First-principles data

## HgTl4I2Br4 [P4/mnc]
r2SCAN+rVV10 results
density ρ: 7.31 g/cm^3
formation energy with respect to competing phases: 6 meV atom⁻¹
cohesive energy of the solid: 2.51 eV/atom

## ZnBeS2 [P3m1], -1% axial strain in the [0001] direction
rSCAN results
electron effective mass: 0.47 m₀

## CoRb2O3 [C2/m]
r2SCAN+U results
ΔE_f: -1.37 eV/atom

## TiCaO3 [R3c]
DFT (r2SCAN) results
remark: without LO-TO splitting
highest-frequency Γ mode without LO–TO splitting: 831 cm^-1

## AlLiK2F6 [P4/mmm]
DFT (r2SCAN) results
ΔE_f: -3.45 eV/atom

## Ca4SO3 [Pm-3m]
revPBE+D3(BJ) results
cell volume per atom: 16.2 Å^3/atom

## Cs2Rb2OBr2 [I4/mmm]
r2SCAN+rVV10 results
density ρ: 3.86 g/cm^3
cohesive energy of the solid: 2.96 eV/atom

## LiYS2 [R-3m]
r2SCANh results
cell volume per atom: 20.4 Å^3/atom

## Hf6O9N2 [P1]
DFT-PBE results
cell volume per atom: 12.6 Å^3/atom

## Ag2CuTaSe4 [P-42m]
DFT-PBE results
cell volume per atom: 28.2 Å^3/atom

## MgLi2S2 [P-3m1]
r2SCANh results
ΔE_f: -1.58 eV/atom

## ZnSr2N2 [I4/mmm]
PBE+D3(BJ) results
remark: doubtful
reciprocal of the direction-averaged inverse hole effective mass: 0.757 m₀

## zincblende GaSb [F-43m], +1.5% equibiaxial strain in (110)
DFT-PBE results
theoretical E_g: 0.00 eV
measured: unstrained GaSb (sphalerite, F-43m): band gap = 0.72 eV

## ceria (CeO2) [Fm-3m], at 4 GPa
DFT-PBEsol results
theoretical lowest direct band-gap energy E_dir: 2.111 eV
measured: CeO2 (cubic fluorite, Fm-3m) at ambient pressure: smallest direct gap = 3.27 eV (powder, UV-vis absorption)

## ScMgH4 [R-3m]
DFT-PBEsol results
resistivity ρ at 300 K: 18.7 μΩ-cm

## Tl2CaSr3N2 [Amm2]
rev-vdW-DF2 results
cell volume per atom: 25.1 Å^3/atom

## SiC [P3m1], -2% axial strain in the [1-100] direction
Tersoff (force field) results
E(ε) − E(0): 5.824 meV atom⁻¹
longitudinal stress in uniaxial tension (+) or compression (−): -8.815 GPa

## Al2ScN3 [P3m1]
PBE+D2 results
electron effective mass: 1.09 m₀

## inverse trirutile WCr2O6 [P42/mnm]
r2SCAN+rVV10 results
B_0: 239 GPa

## Cu2Sc [I4/mmm]
DFT (r2SCAN) results
density ρ: 6.42 g/cm^3
formation energy with respect to competing phases: -5 meV atom⁻¹
cohesive energy of the solid: 4.18 eV/atom
density of states at the Fermi level: 0.36 per eV per atom

## K-doped SnO (10^17.65 cm⁻³) grown at 475 °C with an anion share of 1
VASP (PBEsol with hybrid band edges) results
base-10 logarithm of the hole concentration per cm³: 17.63
thermal ionisation energy of the acceptor: 0.0606 eV
log10 of the compensating charge concentration in cm⁻³: 12.3
chemical-potential supersaturation: -0.0102 eV

## Ga3TeSe2 [Cm], 2D sheet, number of layers: 2
PET-MAD-S 1.6+D3(BJ) (machine-learned potential) results
cleaving energy: 0.28 J m⁻²

## NaGeTe [P4/nmm]
DFT (r2SCAN) results
photon-energy span of the hyperbolic band: 0.22 eV
C* value in CIELAB colour space: 5
CIE 1976 lightness (L*): 76
CIE a*: 1
b* component in CIE L*a*b* color space: -5
smallest eigenvalue of the plasma frequency tensor: 0.91 eV

## L21 AlMnNi2
DFT (r2SCAN) results
ΔE_f: -0.48 eV/atom
measured: AlMnNi2 (alloy, Pm-3m): formation enthalpy = -128 kJ/mol, or -0.3317 eV/atom (high-temperature direct reaction calorimetry)

## Ga3Co3Hf3H2 [P-62m]
DFT (r2SCAN) results
density ρ: 10.99 g/cm^3
formation energy with respect to competing phases: -9 meV atom⁻¹
cohesive energy of the solid: 4.72 eV/atom
density of states at the Fermi level: 0.30 per eV per atom

## SiPS [Pnna], (001)-oriented surface, against: water
HSE06, with the vacuum from r2SCAN+rVV10 results
surface ionisation potential at the HSE06 level: 6.24 eV
surface HSE06 electron affinity: 3.56 eV

## Ag3LiO2 [Ibam]
an independent-particle absorption spectrum (r2SCAN, shifted to HSE06's gap) results
ion-clamped dielectric constant within the independent-particle approximation (IPA): 6.29
long-wavelength birefringence in the independent-particle approximation: 0.061
n(0) (IPA): 2.51
polarization-dependent absorption edge shift: 0.35 eV
theoretical absorption onset relative to the band gap: 0.57 eV

## ZrLi2TeO6 [R3]
DFT (r2SCAN) results
density ρ: 5.10 g/cm^3
formation energy with respect to competing phases: -2 meV atom⁻¹
cohesive energy of the solid: 5.12 eV/atom

## ZnCd2MgTeSe3 [P1]
DFT-PBEsol results
electron effective mass: 0.10 m₀

## SbOCl [P21/c]
DFT (r2SCAN) results
density ρ: 4.17 g/cm^3
formation energy with respect to competing phases: -16 meV atom⁻¹
cohesive energy of the solid: 3.52 eV/atom
measured: density = 4.31 g/cm³ (directly measured density)

## Sn2ZnO5 [Cmcm], (001)-oriented surface, 5.1 Å slab
DFT-PBEsol results
surface energy σ: 1.88 J m⁻²

## WSr2O5 [Pna21]
DFT (r2SCAN) results
high-frequency dielectric constant ε_∞: 4.05
minimum optical phonon frequency at q = 0: 31 cm^-1
highest phonon frequency at Γ with the non-analytical term correction: 874 cm^-1
average polar-mode frequency ⟨ω⟩: 95 cm^-1